Calculated properties

At the r2SCAN+U+rVV10 level, KMnBr3 (potassium manganese bromide) [Pnma] shows a calculated minimum vertical gap between the valence and conduction bands of 3.76 eV.

At the SCAN level, Sn4Sb3As [Pm-3m] (remark: doubtful: it includes the strain energy of another functional's geometry) shows an enthalpy of formation of 0.04 eV atom⁻¹.

According to PBEsol, CaNiCl3 [Pm-3m] has an enthalpy of formation of -1.26 eV atom⁻¹.

At the PBEsol level, GeSi5N8 [I-4] shows a static dielectric constant of 9.8.

Experiment gives CsFeO2 (Pbca) an ordered moment of 3.9 μB (for Fe, neutron powder diffraction). At the r2SCANh level, CsFeO2 (cesium iron oxide) [Ima2] shows a maximum local moment m_max of 3.64 Bohr magnetons, a saturation magnetisation μ_0M_s of 0.00 T and an energy of the lowest non-ferromagnetic order relative to the ferromagnetic state of -384 meV per magnetic atom.

According to PBEsol, Pd2BC2 [I4/mmm] has an enthalpy of formation of 0.83 eV atom⁻¹.

At the r2SCAN level, CsCl-type MgPd shows an enthalpy of formation of -0.72 eV atom⁻¹.

At the PBEsol level, BAlP2 [P-4m2] shows a lowest optical phonon frequency at Γ (imaginary shown as negative) of 101.3 1/cm, a κ_l,avg (300 K) of 42.51 W/m-K, a basal-plane (⊥ c) lattice thermal conductivity at T = 300 K of 51.33 W/m-K, a c-axis lattice thermal conductivity at 300 K of 24.87 W/m-K and a directionally averaged lattice thermal conductivity at 300 K without isotope scattering of 43.11 W/m-K.

According to r2SCAN, SrCAs2 [R-3m] has a harmonic average of the effective mass of holes over crystal directions of 0.256 m0.

According to r2SCAN, Cs2Pb2BrCl5 [I4/mmm] has an enthalpy of formation of -1.73 eV atom⁻¹.

At the r2SCAN level, Sr2Rh3ZnP4 (strontium rhodium zinc phosphide) [C222] shows a density ρ of 6.00 g/cm³, an energy above the convex hull of competing phases of 151 meV/atom, an E_coh per atom of 4.38 eV atom⁻¹ and a Fermi-level density of states of 0.60 per eV per atom.

According to optB86b-vdW, Dy2CBr2 [R-3m] (remark: 4f levels left out) has a calculated bandgap energy of 0.77 eV.

At the PET-OMat-S (machine-learned potential) level, HfTiO4 (hafnium titanium oxide) [I4_1/amd] shows a cell volume per atom of 12.3 Å^3/atom.

According to PBE, YFe5 [P6/mmm] has a density ρ of 7.17 g/cm³, an energy above the convex hull of competing phases of -3 meV/atom, an E_coh per atom of 4.84 eV atom⁻¹ and a Fermi-level density of states of 0.91 per eV per atom.

As measured, unstrained MgF2 (P42/mnm) has a thermal conductivity of 15 W/(m K) (293 K), a thermal conductivity of 21 W/(m K) (single crystal, in the basal plane) and a thermal conductivity of 30 W/(m K) (single crystal, along c). According to PBEsol, tetragonal MgF2 (+1% uniaxial strain along [001]) has a lowest optical phonon frequency at Γ (imaginary shown as negative) of 81.23 1/cm, a κ_l,avg (300 K) of 18.90 W/m-K, a basal-plane (⊥ c) lattice thermal conductivity at T = 300 K of 15.84 W/m-K, a c-axis lattice thermal conductivity at 300 K of 25.01 W/m-K and a directionally averaged lattice thermal conductivity at 300 K without isotope scattering of 19.15 W/m-K.

When ZnO (zincite, P63mc) is measured, the formation enthalpy is -348.3 kJ/mol (298 K). According to r2SCAN, ZnO [F-43m] has an enthalpy of formation of -1.63 eV atom⁻¹.